Calculated properties

With DFT (r2SCAN), we obtain for ScMg2Sn in P4/mmm a V/N of 21.7 Å^3/atom.
With HISS, we obtain for Sr2WTiO6 in C2/m (-0.8% uniaxial strain along [100]) a calculated electronic band gap of 0.00 eV.
With r2SCAN+rVV10, we obtain for LaV2ReO10 in I4/m a density ρ of 3.65 g/cm³, an energy relative to competing phases of 26 meV/atom and an energy of cohesion of 6.17 eV atom⁻¹.
With G0W0 from r2SCAN, we obtain for SmRb₃F₆ in No. 14 (remark: 4f levels left out) a smallest direct energy gap from single-shot GW with r²SCAN orbitals and eigenvalues of 10.58 eV and a r2SCAN-based G0W0 direct–fundamental gap difference of 0.04 eV.
With r2SCAN+rVV10, we obtain for ScLa₃O in No. 221 a λ at the reflectance dip of 740 nm and a reflectance at the dip of 64 %.
Calculations on Ag(111) on TiRu(111) with r2SCAN+rVV10 yield an interface separation energy of 2.85 J/m², a minimum atom–atom distance between film and substrate of 2.58 Å and a contact potential across the interface of 0.222 eV.
Calculations on Pt₂MgCaSi₂ in No. 164 with DFT (r2SCAN) yield an unscreened Drude plasma energy of 5.95 eV, a lowest of the three principal unscreened plasma energies of 2.63 eV, a lowest plasmon energy of 16.05 eV, a −ε′/ε″ (633 nm) of 0.53 and an αs (opaque sample) of 39 %.
Calculations on Ca₂MgFeC₄O₁₂ in No. 2 with r2SCAN+U yield an electron effective mass for density of states calculations of 2.6 m0, an effective DOS Nc (T = 300 K) of 1e+20 cm^-3, an energy distance to the next-lowest conduction band with the same spin orientation of 0.14 eV, an energy separation to the opposite-spin conduction band minimum of 0.73 eV, an effective hole mass for density of states calculations of 18 m0 and a 300 K effective density of valence-band states NV of 2e+21 cm^-3.
Calculations on Fe in No. 227 with DFT (r2SCAN) yield a σ_abs/V for a small spherical nanoparticle in water at λ = 400–700 nm of 15 μm²/μm³ and a σ_abs/V for a small spherical nanoparticle in water at λ = 700–1350 nm of 4.7 μm²/μm³.
Calculations on AuPd₅Si in No. 123 with DFT (r2SCAN) yield a shear modulus μ of 54.2 GPa, a Young modulus of 147 GPa, a Poisson's coefficient ν of 0.36, a density ρ of 11.7 g/cm³, an inverse volume compressibility of 174 GPa and an elastic anisotropy index Aᵁ of 0.61.
With DFT (r2SCAN), we obtain for Ti₂CTe in No. 194 a λ at the reflectance dip of 400 nm and a reflectance at the dip of 37 %.
Calculations on NbYSrBaO₆ in No. 16 with DFT (r2SCAN) yield an E_form of -3.38 eV atom⁻¹.
With DFT (r2SCAN), we obtain for BaGeAs2O8 in C2/m (-0.8% biaxial strain in the (001) plane) a V/N of 13.9 Å^3/atom.
Calculations on CuPt-ordered InGaAs2 in R3m with r2SCAN+rVV10 yield an energy separation ΔE to the next valence band of 0.00 eV.
With r2SCAN+rVV10, we obtain for MgSb₂Se₄ in No. 12 an E_hull of 75 meV/atom, an energy of cohesion of 3.15 eV atom⁻¹, a density ρ of 5.34 g/cm³ and a ΔEf with SOC of -0.545 eV atom⁻¹.
Calculations on Ni₂Ac₂I in No. 187 with r2SCAN+rVV10 yield a real part of the relative permittivity at 633 nm of 0.92 and an ε2 at 633 nm of 10.
With r2SCAN+U, we obtain for VTl₃F₆ in No. 166 a μ_0M_s of 0.12 T.
With r2SCAN+rVV10, we obtain for 4H-SnS₂ an average vibrational frequency of the tin atoms of 138 1/cm and an average vibrational frequency of the sulfur atoms of 250 1/cm.
Calculations on NpAl3 in Pm-3m (+3% uniaxial strain along [110]) with DFT (r2SCAN) (remark: not the ground state) yield a density of states N(E) averaged over approximately EF ± 0.2 eV of 0.521 states/eV per atom, a Fermi-surface average of vF of 5.036 10⁵ m/s, a spin polarization P close to the Fermi level of 13.67 %, a maximum site-projected spin moment of 3.661 μ_B, an elastic strain energy of -35.98 meV/atom and a uniaxial stress (tension positive) of 2.392 GPa. Experiment gives unstrained NpAl3 (Pm-3m) an ordered moment of 1.3 μB (polycrystal, for Np, neutron diffraction and 237Np Mössbauer spectroscopy).
With r2SCAN with spin–orbit coupling, we obtain for HfCa₂S₄ in No. 65 a depth of the split-off band below the valence-band maximum of 0.13 eV, a valence-band spin splitting of 0.00 meV, a valence-band linear Rashba/Dresselhaus spin-splitting coefficient of 0.00 eV Å, a SOC-induced conduction-band spin splitting of 0.00 meV and a conduction band spin splitting parameter αc of 0.00 eV Å.
With DFT (r2SCAN), we obtain for Cs₄SiBr₃ in No. 217 a bulk modulus K of 9 GPa.
With r2SCAN with HSE06 band edges, we obtain for the N self-interstitial in Sr₂PO₃N in No. 62 (in the growth environment that most promotes this defect) a defect formation enthalpy with the Fermi energy at midgap of 3.92 eV.
With r2SCAN with HSE06 band edges, we obtain for the O vacancy in double perovskite WMgBa₂O₆ in No. 225 (in the growth environment that most promotes this defect) (remark: further charges may be stable) a defect formation enthalpy with the Fermi energy at midgap of -0.63 eV.
Calculations on Co₄SrO₈(001) surface in No. 12 (half a layer of Sr termination above 4 O) with r2SCAN+U yield a bulk CBM minus lowest unoccupied surface-state energy of 0.18 eV and a directionally averaged tensile surface stress of -0.4 N/m.